Calculated properties

crystal & symmetry & case & lab value & functional & remark & result \\
\hline
HfCrP & P-62m & - & - & PBEsol+DMFT & - & largest lasting moment of a d shell in the paramagnet 0.317 μB; largest instantaneous moment of a d shell 1.913 μB; mass enhancement of the quasiparticles 1.306 \\
hexagonal close-packed titanium & - & uniaxial [11-20] strain of +1% & - & AM05 & without LO-TO splitting & top optical phonon 196 cm-1 \\
LaAuGa3 & I4mm & - & - & r²SCAN & - & unscreened plasma energy of free electrons 4.25 eV; least unscreened plasma energy over polarisations 4.01 eV; lowest plasmon 13.33 eV; plasmonic quality −ε1/ε2 at 633 nm 0.19; sunlight absorbed by an opaque piece 39 %; daylight through a 10 nm film 20 % \\
alpha-beryllium monoxide & - & N_O center & - & HSE06 & - & transition level above valence band (+3/+2) 0.45 eV; transition level below conduction band (+3/+2) 9.12 eV; transition level above valence band (+2/+1) 0.66 eV; transition level below conduction band (+2/+1) 8.92 eV; transition level above valence band (+1/0) 1.28 eV; transition level below conduction band (+1/0) 8.30 eV \\
PdGa5 contact on β-Ga2O3(100) & - & - & - & r²SCAN with HSE06 band edges & this method failed its lab check & electron barrier 0.26 eV; hole barrier 3.93 eV \\
TiCuAg3Al & Amm2 & - & - & r²SCAN & - & lattice constant a 4.574 Å; lattice constant b 4.619 Å; lattice constant c 8.875 Å; density 8.183 g/cm³; mean distance to the nearest neighbour 2.700 Å \\
Nb2Ir9Cu & P4/mmm & - & - & r²SCAN & - & mean interband ε2 from 800 to 2500 nm 55 \\
a-HfO2–OsRe interface & - & - & - & r²SCAN & a learned potential made the glass & work function of the parted electrode 4.73 eV; unrelaxed work of separation 2.34 J/m² \\
marcasite-type OsP2 & Pnnm & - & - & r²SCAN & - & vibrational free energy (50 K) 56 meV/atom; vibrational free energy (100 K) 55 meV/atom; vibrational free energy (200 K) 46 meV/atom; vibrational free energy (298 K) 29 meV/atom; vibrational free energy (600 K) -61 meV/atom; vibrational free energy (1000 K) -238 meV/atom \\
GST-124 & R3m & - & - & r²SCAN+rVV10 & - & calculated layer band gap 0.50 eV; calculated layer least direct gap 0.62 eV \\
Zr2TiNi3PdAs4 & Pm & - & - & r²SCAN & - & states at the Fermi level per eV per atom of its element (Zr 4d) 0.33; states at the Fermi level per eV per atom of its element (Ti 3d) 0.55; states at the Fermi level per eV per atom of its element (Ni 3d) 0.20; states at the Fermi level per eV per atom of its element (Pd 4d) 0.099; states at the Fermi level per eV per atom of its element (As 4s) 0.006; states at the Fermi level per eV per atom of its element (As 4p) 0.072 \\
silver tantalate & R-3 & - & - & r²SCAN shifted to the HSE06 gap & - & onset of direct absorption at 1 per μm 4.43 eV; calculated onset above band gap 0.48 eV; onset of direct absorption at 10 per μm 4.83 eV; direct absorption at 589 nm 0.00 per μm; efficiency of an ideal solar cell 0.5 μm thick by direct absorption 0.0 % \\
BaRuV2O8 & P-3 & 99Ru Mössbauer spectrum & - & r²SCAN & - & isomer shift against Ru metal (Ru) -0.18 mm/s; quadrupole coupling (Ru) 1.18 mm/s; field gradient Vzz (Ru) 15.2 ×10²¹ V/m²; field gradient's asymmetry (Ru) 0.16 \\
CaCePt2As2 & P-3m1 & - & - & r²SCAN & - & states at the Fermi level per eV per atom of its element (Ca 3d) 0.12; states at the Fermi level per eV per atom of its element (Ce 5d) 0.20; states at the Fermi level per eV per atom of its element (Ce 4f) 3.13; states at the Fermi level per eV per atom of its element (Pt 5d) 0.17; states at the Fermi level per eV per atom of its element (As 4s) 0.014; states at the Fermi level per eV per atom of its element (As 4p) 0.25 \\
Cu5Ga & C2/m & - & - & r²SCAN & - & permittivity at 633 nm (ε1) -13; permittivity at 633 nm (ε2) 3.9 \\
triniobium octachloride & P-3m1 & - & - & r²SCAN+rVV10 & - & net moment 0.00 μB/atom \\
BaFe4Sb12 & Im-3 & - & bulk modulus 99 GPa (filled skutterudite, 300 K, high-pressure synchrotron powder XRD) & r²SCAN & - & log moment slope with log volume 4.29; hydrostatic bulk modulus 69.6 GPa \\
Sc3MgRu2 & P4/mmm & - & - & r²SCAN & - & field gradient Vzz (Mg) -0.39 ×10²¹ V/m²; field gradient's asymmetry (Mg) 0.00; quadrupole coupling size (Mg) 1.86 MHz; highest NQR line (Mg) 0.558 MHz; field gradient Vzz (Ru) 3.15 ×10²¹ V/m²; field gradient's asymmetry (Ru) 0.00 \\
In(101) in contact with rutile-structured SnO2(100) & - & - & - & r²SCAN+rVV10 & this method failed its lab check & work of separation 0.88 J/m²; work of adhesion (at most twice the metal's surface energy) 0.88 J/m²; contact angle 45 degrees \\
CdZn7Se8 & F-43m & CB electrons & - & HSE06 + spin-orbit coupling & - & highest power factor over relaxation time (300 K) 1.5 ×10¹⁰ W/(m K² s); highest power factor over relaxation time (600 K) 4.0 ×10¹⁰ W/(m K² s); highest power factor over relaxation time (900 K) 7.2 ×10¹⁰ W/(m K² s) \\
TlInO2 & Ima2 & - & - & HSE06+BSE & - & binding energy of the lowest direct exciton 0.418 eV \\
BaSr3Mg2As4 & Cm & uniaxial ε_[001] = +1.5%, ε_⊥ = 0 & - & r²SCAN & - & lowest optical phonon at the zone centre (negative if imaginary) 67.28 cm⁻¹; mean electronic relative permittivity 7.610; long-wavelength refractive index (mean over directions) 2.759 \\
Fe3Pt4Cu & P4/mmm & - & - & PBEsol & - & lattice constant a 2.700 Å; lattice constant c 14.66 Å \\
Cs2Li2TeSe & P4mm & - & - & r²SCAN+rVV10 shifted to the HSE06 gap & - & refractive index at long wavelengths 2.09; electronic permittivity 4.36; refractive index at 589 nm 2.19; birefringence at long wavelengths 0.010; birefringence at 589 nm 0.018; Abbe number 14 \\
Ag5ZnAl2 & Pbam & - & - & r²SCAN & - & interband ε2 (3 eV) 8.8; interband ε2 (5 eV) 3.1 \\
Sr2Rh4InSb3 & P-4m2 & - & - & r²SCAN & - & hydrostatic bulk modulus 97.6 GPa \\
Ba3Sc2Cu2O5S2 & I4/mmm & - & a = 4.145, c = 27.124 Å (synchrotron powder XRD) & r²SCAN & - & lattice constant a 4.146 Å; lattice constant c 27.19 Å; density 5.494 g/cm³; mean distance to the nearest neighbour 2.313 Å; shortest distance from Ba to its first shell of neighbours 2.688 Å; longest distance from Ba to its first shell of neighbours 3.076 Å \\
V2IrPd5 & Amm2 & - & - & r²SCAN & - & mean Bader basin volume (V) 9.6 Å³; mean Bader basin volume (Ir) 17.9 Å³; mean Bader basin volume (Pd) 15.5 Å³ \\
Sr6SnO8 & Fm-3m & - & - & PET-OMAD-S (machine-learned potential) & without LO-TO splitting & top optical phonon 470 cm-1 \\
LiScBr4 & P2/m & - & - & r²SCAN+rVV10 & - & field gradient Vzz (Li) 0.057 ×10²¹ V/m²; field gradient's asymmetry (Li) 0.05; quadrupole coupling size (Li) 0.055 MHz; highest NQR line (Li) 0.027 MHz; field gradient Vzz (Sc) -2.88 ×10²¹ V/m²; field gradient's asymmetry (Sc) 0.13 \\
LaIr2GaSn & P4/nmm & - & - & r²SCAN & - & unscreened plasma energy of free electrons 3.71 eV; least unscreened plasma energy over polarisations 3.09 eV; lowest plasmon 14.03 eV; sunlight absorbed by an opaque piece 45 %; daylight through a 10 nm film 24 %; width of hyperbolic range 0.00 eV \\
In4CaBi2 & C2/m & - & - & mTASK & - & density of states within about 0.2 eV of the Fermi level 0.439 states/eV per atom \\